Computed values

DFT (r2SCAN) predicts that tetragonal scandium nickel germanide (Sc<sub>2</sub>NiGe<sub>2</sub>) (space group P4/mbm) has a Sc 3d PDOS per atom integrated over occupied states of 2.0, a DOS-weighted average of E − E<sub>F</sub> over occupied Sc 3d states of -1.93 eV, a Ni 3d PDOS per atom integrated over occupied states of 8.8, a DOS-weighted average of E − E<sub>F</sub> over occupied Ni 3d states of -2.03 eV, a Ge 4s PDOS per atom integrated over occupied states of 1.4 and a DOS-weighted average of E − E<sub>F</sub> over occupied Ge 4s states of -9.19 eV. DFT (r2SCAN) predicts that monoclinic Ag<sub>2</sub>Au<sub>2</sub>Bi intermetallic (space group C2/m) has a stiffness coefficient c<sub>46</sub> of -5.9 GPa. r2SCAN+rVV10 gives thoreaulite (SnTa<sub>2</sub>O<sub>6</sub>) a modulus of rigidity of 74 GPa and a tensile modulus of 185 GPa. r2SCAN with HSE06 band edges predicts that an Au contact to AlP(110) (remark: this method failed a lab check: a barrier's change between two contacts on one III–V crystal; this method failed a lab check: a barrier's change between two nitrides or other such compounds on Si or Ge) has an n-type SBH of 1.00 eV and a p-type SBH of 1.26 eV. DFT (r2SCAN) gives the (001) surface of La2Cu2O5 (space group C2/c) (ending in Cu over CuO2, from the bulk band edges) an E<sub>vac</sub> − E<sub>CBM</sub> of 4.45 eV. DFT (r2SCAN) predicts that a neutral C vacancy in rhombohedral Al4C3 (space group R-3m) (site 6c at 0 0 0.22, C-rich) has a change in total magnetic moment of 0.0 μ_B. r2SCAN with spin–orbit coupling predicts that p-type transport in cubic ordered Sn<sub>0.5</sub>Si<sub>0.5</sub>F<sub>3</sub> (space group Fm-3m) has a Seebeck coefficient at 900 K and a carrier concentration of 1e+18 cm⁻³ of 832 μV/K, a Seebeck coefficient at 900 K and a carrier concentration of 1e+19 cm⁻³ of 633 μV/K, a Seebeck coefficient at 900 K and a carrier concentration of 1e+20 cm⁻³ of 435 μV/K and a Seebeck coefficient at 900 K and a carrier concentration of 1e+21 cm⁻³ of 233 μV/K. r2SCAN+rVV10 shifted to the HSE06 gap gives tetragonal Rb<sub>2</sub>PoBr<sub>2</sub>Cl<sub>4</sub> (space group I4/m) a direct absorption onset at α = 1 μm⁻¹ of 4.00 eV, a calculated absorption onset relative to the band gap of 0.35 eV, a direct absorption onset at α = 10 μm⁻¹ of 4.05 eV, an α<sub>direct</sub> at λ = 589 nm of 0.00 per μm and a theoretical maximum power conversion efficiency of a 0.5 μm thick solar cell from direct absorption of 0.0 %. r2SCAN+rVV10 predicts that Fe(110) on Si3N4(0001) (α-silicon nitride structure) has a film–substrate separation of 1.41 Å. DFT (r2SCAN) predicts that tetragonal BaLa<sub>2</sub>Zn intermetallic (space group P4/mmm) has a crystal density of 5.24 g/cm³. DFT (r2SCAN) gives rhombohedral scandium zinc silicide (Sc<sub>4</sub>Zn<sub>3</sub>Si) (space group R-3m) a net spin moment of 0.00 μ_B/atom. rev-vdW-DF2 gives monoclinic ordered Sn<sub>0.5</sub>Ge<sub>0.5</sub>Se<sub>0.25</sub>Te<sub>0.75</sub> (space group Pm) a calculated bandgap of 0.17 eV. DFT (r2SCAN) gives orthorhombic Hf<sub>2</sub>TiBi<sub>2</sub> intermetallic (space group Cmc2<sub>1</sub>) a J<sub>s</sub> of 0.030 T and an electron spin polarisation at ε<sub>F</sub> of -43 %. DFT-PBEsol gives monoclinic iron bismuth fluoride (FeBi<sub>2</sub>F<sub>8</sub>) (space group C2/m) ((001) plane strained biaxially by +1.5%, remaining dimensions unchanged) a net spin moment of 0.36 μ_B/atom. r2SCAN with HSE06 band edges gives the point defect Va<sub>Co</sub> in monoclinic cobalt niobium oxide (CoNbO<sub>4</sub>) (space group C2/m) (equilibrated with the crystal's decomposition phases) a charge-state -2 formation energy (E<sub>F</sub> at the VB maximum) of 6.89 eV and a charge-state -3 formation energy (E<sub>F</sub> at the VB maximum) of 9.40 eV. SCAN+rVV10 predicts that tetragonal AuCuSb<sub>2</sub>Se<sub>4</sub> (space group I-4) has a volume per atom of 27.9 Å^3/atom. DFT (r2SCAN) predicts that the (100) surface plane of monoclinic magnesium metaphosphate (space group C2/c) (outermost layer 2 O, subsurface P and O, from the bulk band edges) has an E<sub>vac</sub> − E<sub>CBM</sub> of 4.57 eV. hybrid DFT (HSE06) predicts that trigonal zirconium vanadium carbide (Zr<sub>4</sub>V<sub>2</sub>C<sub>3</sub>) (space group P31m) has a calculated bandgap of 0.00 eV. r2SCAN+U predicts that monoclinic manganese metagermanate (space group C2/c) (at T = 600 K) has a lattice thermal conductivity along the a axis within a single 100 nm grain of 2.3 W m⁻¹ K⁻¹, a lattice thermal conductivity κ<sub>L</sub> of an individual 100 nm crystallite along the b axis of 1.9 W m⁻¹ K⁻¹ and a c-axis lattice thermal conductivity of a single 100 nm grain of 2.9 W m⁻¹ K⁻¹. DFT (r2SCAN) gives monoclinic MgPdAu intermetallic (space group Cm) an average Bader charge of Mg of 1.61 e, an average Bader charge of Pd of -0.79 e and an average Bader charge of Au of -0.82 e. hybrid DFT (HSE06) gives Co on Ta's site in Ba2InTaO6 (space group Fm-3m) a (+3/+2) charge transition level above the VBM of 0.16 eV, a (+3/+2) charge transition level below the CBM of 5.72 eV, a (+2/0) charge transition level above the VBM of 0.83 eV, a (+2/0) charge transition level below the CBM of 5.05 eV, an acceptor ionization energy (0/−1) of 1.03 eV and a (0/−1) charge transition level below the CBM of 4.85 eV. hybrid DFT (HSE06) predicts that hexagonal VPt<sub>3</sub> intermetallic (space group P6<sub>3</sub>/mmc) (moments aligned ferromagnetically) has a heat of formation of -0.58 eV atom⁻¹. Experiment gives VPt3 (I4/mmm) a formation enthalpy of -110 kJ/mol (direct synthesis calorimetry at 1473 K). DFT (r2SCAN) predicts that BaPd2InGa (space group P4/nmm) has an electronic DOS at the Fermi energy of 0.54 per eV per atom. hybrid DFT (HSE06) gives Ti3Mo3Ge2Si (space group P-62m) (-2% uniaxial strain along [0001]) a lowest optical phonon frequency at Γ (imaginary shown as negative) of 133.4 1/cm. HSE06 with spin–orbit coupling gives electrons in CaTiSi2O7 (space group C2) (remark: The electrons are so heavy that they may hop rather than move in bands, which the calculation assumes) a Seebeck coefficient at 300 K and a carrier concentration of 1e+18 cm⁻³ of -765 μV/K, a Seebeck coefficient at 300 K and a carrier concentration of 1e+19 cm⁻³ of -566 μV/K, a Seebeck coefficient at 300 K and a carrier concentration of 1e+20 cm⁻³ of -369 μV/K and a Seebeck coefficient at 300 K and a carrier concentration of 1e+21 cm⁻³ of -179 μV/K. r2SCAN+rVV10 gives CuClF (space group Pmmn) a formation energy relative to the convex hull of 54 meV atom⁻¹, an atomisation energy per atom of 3.39 eV atom⁻¹ and a crystal density of 3.76 g/cm³. DFT (r2SCAN) gives monoclinic Sc<sub>3</sub>PTe<sub>2</sub> (space group C2/c) an imaginary part of the dielectric constant due to interband transitions at 3 eV of 8.4 and an imaginary part of the dielectric constant due to interband transitions at 5 eV of 9.7. DFT (r2SCAN) predicts that Y2Mn2O3Se2 (space group I4/mmm) has a calculated bandgap of 1.12 eV. DFT (r2SCAN) predicts that Hf4In5Al (space group P4/m) has a Hf 5d PDOS per atom integrated over occupied states of 3.2, a DOS-weighted average of E − E<sub>F</sub> over occupied Hf 5d states of -1.90 eV, an In 5s PDOS per atom integrated over occupied states of 1.0, a DOS-weighted average of E − E<sub>F</sub> over occupied In 5s states of -6.31 eV, an In 5p PDOS per atom integrated over occupied states of 2.2 and a DOS-weighted average of E − E<sub>F</sub> over occupied In 5p states of -3.39 eV. DFT (r2SCAN) gives monoclinic CuBSeS (space group Cc) (at T = 300 K) a lattice thermal conductivity along the a axis within a single 100 nm grain of 3.6 W m⁻¹ K⁻¹, a lattice thermal conductivity κ<sub>L</sub> of an individual 100 nm crystallite along the b axis of 3.2 W m⁻¹ K⁻¹ and a c-axis lattice thermal conductivity of a single 100 nm grain of 3.9 W m⁻¹ K⁻¹. hybrid DFT (HSE06) gives the O 1s core level of pyrochlore yttrium pyrogermanate a core-electron binding energy (CEBE) measured from the VB top of 526.73 eV. r2SCAN+U gives trigonal strontium magnesium vanadium fluoride (SrMgVF<sub>6</sub>) (space group P-31c) (at T = 300 K) a lattice heat conductivity of 4.1 W m⁻¹ K⁻¹, a k<sub>L</sub> (no isotope scattering) of 4.1 W m⁻¹ K⁻¹, a lattice thermal conductivity including grain-boundary scattering (100 nm grains) of 3.1 W m⁻¹ K⁻¹, a lattice component of thermal diffusivity of 1.7 mm²/s, a C<sub>V</sub> of 2.47 MJ/(m³ K) and a heat-capacity-weighted anharmonic linewidth-to-frequency ratio in percent of 2.4.